Measurements on CdO (Fm-3m) find a volume of 12.94 Å³/atom (diffraction). PBEsol predicts that rock-salt cadmium oxide has a V/N of 12.9 Å³ per atom.
r2SCAN+U predicts that hexagonal Cs3VF5 (space group P63/mcm) has a V/N of 21.2 Å³ per atom.